DFT results

We ran r2SCAN, harmonic, at constant volume on LiNbWO6 (R3) and found that its lattice specific heat at 298 K in the harmonic approximation (r2SCAN) is 166.5 J/(mol K).
We ran r2SCAN, harmonic, at constant volume on Ru₇Si₈ (R3) and found that its lattice specific heat at 298 K in the harmonic approximation (r2SCAN) is 324 J/(mol K).
We ran r2SCAN, harmonic, at constant volume on Sc₅WRu₆ (Cmmm) and found that its lattice specific heat at 298 K in the harmonic approximation (r2SCAN) is 277 J/(mol K).
When TbRhSn (P-62m) is calculated with r2SCAN, harmonic, at constant volume, the lattice specific heat at 298 K in the harmonic approximation (r2SCAN) is 72.9 J/(mol K).
When RuTaO₄ (I4₁md) is calculated with r2SCAN, harmonic, at constant volume, the lattice specific heat at 298 K in the harmonic approximation (r2SCAN) is 111.0 J/(mol K).
We ran r2SCAN, harmonic, at constant volume on Al₂TeO₆ (Pnma) and found that its lattice specific heat at 298 K in the harmonic approximation (r2SCAN) is 146.7 J/(mol K).
We ran r2SCAN, harmonic, at constant volume on HfTaC (Pnma) and found that its lattice specific heat at 298 K in the harmonic approximation (r2SCAN) is 60.6 J/(mol K).
We ran r2SCAN, harmonic, at constant volume on scheelite-type CaMoO₄ and found that its lattice specific heat at 298 K in the harmonic approximation (r2SCAN) is 112.2 J/(mol K). Measurements on it find a heat capacity of 114.3 J/(mol K) (298.15 K, low-temperature calorimetry).
We ran r2SCAN, harmonic, at constant volume on Sc₂Ta₃Ge₄ (Pnma) and found that its lattice specific heat at 298 K in the harmonic approximation (r2SCAN) is 209.7 J/(mol K).
We ran r2SCAN, harmonic, at constant volume on Ca4SnS5 (C2/m) and found that its lattice specific heat at 298 K in the harmonic approximation (r2SCAN) is 233 J/(mol K).
We ran r2SCAN, harmonic, at constant volume on FeB-type TiSi (Pnma) and found that its lattice specific heat at 298 K in the harmonic approximation (r2SCAN) is 41.6 J/(mol K). In experiments on TiSi (Pnma), the heat capacity is 45.4 J/(mol K) (298 K).
When Mg₁₆TiAl₁₂ (I-43m) (element: Ti) is calculated with r2SCAN, harmonic, at constant volume, the lattice specific heat at 298 K in the harmonic approximation (r2SCAN) is 664 J/(mol K).